First-principles data

We ran r²SCAN on rhombohedral Ni2GaSbO6 in R3 and found that its average volume per atom is 10.2 Å³/atom.
We ran r²SCAN+rVV10 on stannite-type Cu2ZnSiTe4 and found that its average volume per atom is 26.2 Å³/atom.
We ran r²SCAN+rVV10 on Ta4S9Br8 in I4mm and found that its average volume per atom is 27.0 Å³/atom. Measurements on Ta4S9Br8 (I4mm) find a volume of 27.03 Å³/atom (295 K, diffraction).
We ran r²SCAN+rVV10 on monoclinic Rb4Au2IBr in P2/m and found that its average volume per atom is 42.4 Å³/atom.
We ran HSE06 on CoPdAu2In in P3m1 (+2% uniaxial strain along [0001]) and found that its average volume per atom is 18.6 Å³/atom.
We ran r²SCAN+U+rVV10 on PbFeBrCl4 in P-1 and found that its average volume per atom is 29.8 Å³/atom.
When monoclinic SnGe3SeTe3 in Pm is calculated with rVV10, the average volume per atom is 29.9 Å³/atom.
When NiSn in P63/mmc is calculated with BEEF-vdW, the average volume per atom is 17.9 Å³/atom. Experiment gives it a volume of 18.18 Å³/atom (diffraction).
When monoclinic AuAsTe4 in C2/m (uniaxial strain ∥ [100]: -1.5%) is calculated with MACE-MPA-0 (machine-learned potential), the average volume per atom is 27.3 Å³/atom.
When orthorhombic barium manganese fluoride (BaMnF4) in Cmc2_1 is calculated with optB86b-vdW, the average volume per atom is 15.8 Å³/atom. In the lab, it shows a volume of 16.13 Å³/atom (296 K, diffraction).
When monoclinic SrPb2Br6·5H2O in C2/c is calculated with r²SCAN, the average volume per atom is 16.7 Å³/atom.
We ran r²SCAN on Na4US5 in I4/m and found that its average volume per atom is 22.2 Å³/atom.
We ran LDA on cubic LiAu2Al in Fm-3m and found that its average volume per atom is 14.5 Å³/atom.
When rhombohedral LaPdZn2 in R3m is calculated with SevenNet-l3i5 (machine-learned potential), the average volume per atom is 21.2 Å³/atom.
We ran r²SCAN on hexagonal CaCuGe in P6_3/mmc and found that its average volume per atom is 20.6 Å³/atom. When CaCuGe (Pna21) is measured, the volume is 19.46 Å³/atom (diffraction).
When orthorhombic Cs2KGaAs2 in Ibam is calculated with r²SCAN+rVV10, the average volume per atom is 33.9 Å³/atom.